First-principles data

According to PET-OMAD-S (machine-learned potential), Li2AlGaTe4 [I-4, #82] has a mean linear thermal expansion coefficient at 300 K of 14.01 10⁻⁶/K, a mean Grüneisen parameter at 300 K of 0.914, a heat capacity at constant pressure at 300 K of 186.00 J/(mol K) and an entropy at 298.15 K of 297.76 J/(mol K).

At the PBEsol level, NaCl-type rubidium hydride (RbH) (remark: doubtful) shows a mean linear thermal expansion coefficient at 300 K of 37.39 10⁻⁶/K, a mean Grüneisen parameter at 300 K of 1.126, a heat capacity at constant pressure at 300 K of 40.60 J/(mol K) and an entropy at 298.15 K of 62.96 J/(mol K).

At the PET-OMAD-S (machine-learned potential) level, bcc chromium (Cr) shows a mean linear thermal expansion coefficient at 300 K of 8.594 10⁻⁶/K, a mean Grüneisen parameter at 300 K of 1.921, a heat capacity at constant pressure at 300 K of 22.48 J/(mol K) and an entropy at 298.15 K of 22.96 J/(mol K). Experimentally, Cr (Im-3m) has a linear thermal expansion coefficient of 6.3 10⁻⁶/K, a Grüneisen parameter of 0.9 (298 K, heat capacity taken from Debye model, expansion and bulk modulus), a heat capacity of 23.5 J/(mol K) (273 to 373 K, mean over 0 to 100 C) and a standard entropy of 23.8 J/(mol K) (298.15 K, evaluated compilation).

At the PBEsol level, CsCl [R-3m] shows a mean linear thermal expansion coefficient at 300 K of 49.26 10⁻⁶/K, a mean Grüneisen parameter at 300 K of 2.283, a heat capacity at constant pressure at 300 K of 54.14 J/(mol K) and an entropy at 298.15 K of 101.84 J/(mol K). As measured, CsCl (Pm-3m) has a Grüneisen parameter of 1.97 (expansion) and a standard entropy of 101 J/(mol K) (298.15 K, evaluated compilation). As measured, CsCl (cubic, Pm-3m) has a linear thermal expansion coefficient of 45 10⁻⁶/K and a heat capacity of 52.46 J/(mol K).

At the PBEsol level, Cd2SeS [Cm, #8] shows a mean linear thermal expansion coefficient at 300 K of 2.928 10⁻⁶/K, a mean Grüneisen parameter at 300 K of 0.335, a heat capacity at constant pressure at 300 K of 94.60 J/(mol K) and an entropy at 298.15 K of 159.96 J/(mol K).

According to PBEsol, niobium (Nb) [Im-3m, #229] has a mean linear thermal expansion coefficient at 300 K of 7.399 10⁻⁶/K, a mean Grüneisen parameter at 300 K of 1.725, a heat capacity at constant pressure at 300 K of 25.09 J/(mol K) and an entropy at 298.15 K of 35.60 J/(mol K). When Nb (Im-3m) is measured, the linear thermal expansion coefficient is 7.1 10⁻⁶/K (bcc, 298 K), the Grüneisen parameter is 1.6 (bcc, 293 K), the heat capacity is 25.4 J/(mol K) (273 to 373 K, mean over range) and the standard entropy is 36.27 J/(mol K) (298 K).

According to PBEsol, lime (calcium oxide) (CaO) has a mean linear thermal expansion coefficient at 300 K of 11.82 10⁻⁶/K, a mean Grüneisen parameter at 300 K of 1.600, a heat capacity at constant pressure at 300 K of 42.86 J/(mol K) and an entropy at 298.15 K of 40.08 J/(mol K). Experiment gives it a linear thermal expansion coefficient of 13 10⁻⁶/K (ceramic, 293 to 1273 K), a Grüneisen parameter of 1.19, a heat capacity of 42.8 J/(mol K) and a standard entropy of 38 J/(mol K) (298 K).

At the PET-OMAD-S (machine-learned potential) level, HfNbC2 [P4/mmm, #123] shows a mean linear thermal expansion coefficient at 300 K of 6.380 10⁻⁶/K, a mean Grüneisen parameter at 300 K of 1.807, a heat capacity at constant pressure at 300 K of 75.72 J/(mol K) and an entropy at 298.15 K of 75.84 J/(mol K).

According to PET-OMAD-S (machine-learned potential), bcc lithium (Li) has a mean linear thermal expansion coefficient at 300 K of 39.07 10⁻⁶/K, a mean Grüneisen parameter at 300 K of 0.833, a heat capacity at constant pressure at 300 K of 23.41 J/(mol K) and an entropy at 298.15 K of 28.14 J/(mol K). Experiment gives it a linear thermal expansion coefficient of 45 10⁻⁶/K (bcc, 295 K), a Grüneisen parameter of 0.81, a heat capacity of 24.86 J/(mol K) (bcc, 293 K) and a standard entropy of 29.12 J/(mol K) (298.15 K).

According to PBEsol, rock-salt MgS [Fm-3m] (at 15 GPa) has a mean linear thermal expansion coefficient at 300 K of 7.552 10⁻⁶/K, a mean Grüneisen parameter at 300 K of 1.322, a heat capacity at constant pressure at 300 K of 42.82 J/(mol K) and an entropy at 298.15 K of 41.42 J/(mol K). As measured, MgS (Fm-3m) at ambient pressure has a heat capacity of 45.6 J/(mol K) (298.15 K, evaluated compilation) and a standard entropy of 50.33 J/(mol K) (298.15 K). As measured, MgS (cubic, Fm-3m) at ambient pressure has a linear thermal expansion coefficient of 14.6 10⁻⁶/K.

According to LDA, Cd3HgSe4 [P-43m, #215] has a mean linear thermal expansion coefficient at 300 K of 2.463 10⁻⁶/K, a mean Grüneisen parameter at 300 K of 0.295, a heat capacity at constant pressure at 300 K of 192.48 J/(mol K) and an entropy at 298.15 K of 350.80 J/(mol K).

According to PBEsol, cubic tin telluride (SnTe) has a mean linear thermal expansion coefficient at 300 K of 18.39 10⁻⁶/K, a mean Grüneisen parameter at 300 K of 2.018, a heat capacity at constant pressure at 300 K of 50.86 J/(mol K) and an entropy at 298.15 K of 99.88 J/(mol K). In experiments on it, the linear thermal expansion coefficient is 21 10⁻⁶/K (cubic, 270 K), the heat capacity is 51.5 J/(mol K) (298.15 K) and the standard entropy is 103 J/(mol K) (cubic).

At the PBEsol level, rock-salt indium monotelluride (InTe) (pressurized to 3 GPa) shows a mean linear thermal expansion coefficient at 300 K of 14.24 10⁻⁶/K, a mean Grüneisen parameter at 300 K of 1.824, a heat capacity at constant pressure at 300 K of 50.76 J/(mol K) and an entropy at 298.15 K of 94.88 J/(mol K). Experimentally, InTe (I4/mcm) at ambient pressure has a heat capacity of 50.68 J/(mol K) (298.15 K, adiabatic calorimetry) and a standard entropy of 25.26 cal/(mol K) (298 K).

At the PBEsol level, B2 LuAu shows a mean linear thermal expansion coefficient at 300 K of 12.54 10⁻⁶/K, a mean Grüneisen parameter at 300 K of 2.070, a heat capacity at constant pressure at 300 K of 51.14 J/(mol K) and an entropy at 298.15 K of 105.38 J/(mol K).

At the PBEsol level, AlBN2 [P-4m2, #115] shows a mean linear thermal expansion coefficient at 300 K of 3.323 10⁻⁶/K, a mean Grüneisen parameter at 300 K of 1.001, a heat capacity at constant pressure at 300 K of 51.84 J/(mol K) and an entropy at 298.15 K of 29.852 J/(mol K).

At the PBEsol level, zinc-blende ZnSe shows a mean linear thermal expansion coefficient at 300 K of 7.078 10⁻⁶/K, a mean Grüneisen parameter at 300 K of 0.793, a heat capacity at constant pressure at 300 K of 47.52 J/(mol K) and an entropy at 298.15 K of 72.50 J/(mol K). Measurements on ZnSe (F-43m) find a linear thermal expansion coefficient of 7.8 10⁻⁶/K (polycrystal, CVD), a Grüneisen parameter of 0 (zincblende, low-temperature limit, from thermal expansion), a heat capacity of 49 J/(mol K) (polycrystal, CVD) and a standard entropy of 16.8 cal/(mol K) (298 K).

At the PET-OMAD-S (machine-learned potential) level, NaCl-type rubidium iodide (RbI) shows a mean linear thermal expansion coefficient at 300 K of 44.55 10⁻⁶/K, a mean Grüneisen parameter at 300 K of 1.698, a heat capacity at constant pressure at 300 K of 52.96 J/(mol K) and an entropy at 298.15 K of 120.54 J/(mol K). Experiment gives it a linear thermal expansion coefficient of 42 10⁻⁶/K (NaCl type), a Grüneisen parameter of 1.487 (rock salt, single crystal, 295 K), a heat capacity of 12.5 cal/(mol K) (298 K) and a standard entropy of 118 J/(mol K) (cubic, 298 K).

According to PBEsol, TaNb3 [Fm-3m, #225] has a mean linear thermal expansion coefficient at 300 K of 7.085 10⁻⁶/K, a mean Grüneisen parameter at 300 K of 1.709, a heat capacity at constant pressure at 300 K of 100.56 J/(mol K) and an entropy at 298.15 K of 147.64 J/(mol K).

At the PBEsol level, β′-CuZn shows a mean linear thermal expansion coefficient at 300 K of 17.82 10⁻⁶/K, a mean Grüneisen parameter at 300 K of 2.315, a heat capacity at constant pressure at 300 K of 49.60 J/(mol K) and an entropy at 298.15 K of 72.20 J/(mol K). In the lab, it shows a heat capacity of 49.2 J/(mol K) (298 K).

According to PBE, AlInP2 [P-4m2, #115] has a mean linear thermal expansion coefficient at 300 K of 4.570 10⁻⁶/K, a mean Grüneisen parameter at 300 K of 0.627, a heat capacity at constant pressure at 300 K of 87.48 J/(mol K) and an entropy at 298.15 K of 107.48 J/(mol K).

At the PBEsol level, diamond cubic Si [Fd-3m] shows a mean linear thermal expansion coefficient at 300 K of 2.406 10⁻⁶/K, a mean Grüneisen parameter at 300 K of 0.410, a heat capacity at constant pressure at 300 K of 19.99 J/(mol K) and an entropy at 298.15 K of 19.57 J/(mol K). In experiments on it, the linear thermal expansion coefficient is 2.7 10⁻⁶/K (polycrystal, 298 K, polysilicon), the Grüneisen parameter is 0.466 (295 K, from compiled thermal expansion), the heat capacity is 20 J/(mol K) (diamond, 300 K) and the standard entropy is 18.83 J/(mol K) (298.15 K).

At the LDA level, Na [Im-3m] (remark: doubtful) shows a mean linear thermal expansion coefficient at 300 K of 54.86 10⁻⁶/K, a mean Grüneisen parameter at 300 K of 1.215, a heat capacity at constant pressure at 300 K of 26.31 J/(mol K) and an entropy at 298.15 K of 48.19 J/(mol K). Experimentally, Na (Im-3m) has a linear thermal expansion coefficient of 71 10⁻⁶/K (253 to 373 K), a Grüneisen parameter of 1.3, a heat capacity of 28.3 J/(mol K) (298 K) and a standard entropy of 51.21 J/(mol K) (298 K).

According to PET-OMAD-S (machine-learned potential), NaCl-type barium oxide (BaO) (pressurized to 6 GPa) has a mean linear thermal expansion coefficient at 300 K of 8.581 10⁻⁶/K, a mean Grüneisen parameter at 300 K of 1.275, a heat capacity at constant pressure at 300 K of 47.00 J/(mol K) and an entropy at 298.15 K of 69.42 J/(mol K). Measurements on BaO (Fm-3m) at ambient pressure find a Grüneisen parameter of 1.56 and a heat capacity of 47.45 J/(mol K) (298 K). Measurements on BaO (cubic, Fm-3m) at ambient pressure find a linear thermal expansion coefficient of 17.8 10⁻⁶/K and a standard entropy of 72.1 J/(mol K) (298 K).

At the PBE level, NaLi3H4 [Pm-3m] (remark: doubtful) shows a mean linear thermal expansion coefficient at 300 K of 45.36 10⁻⁶/K, a mean Grüneisen parameter at 300 K of 1.594, a heat capacity at constant pressure at 300 K of 136.24 J/(mol K) and an entropy at 298.15 K of 112.32 J/(mol K).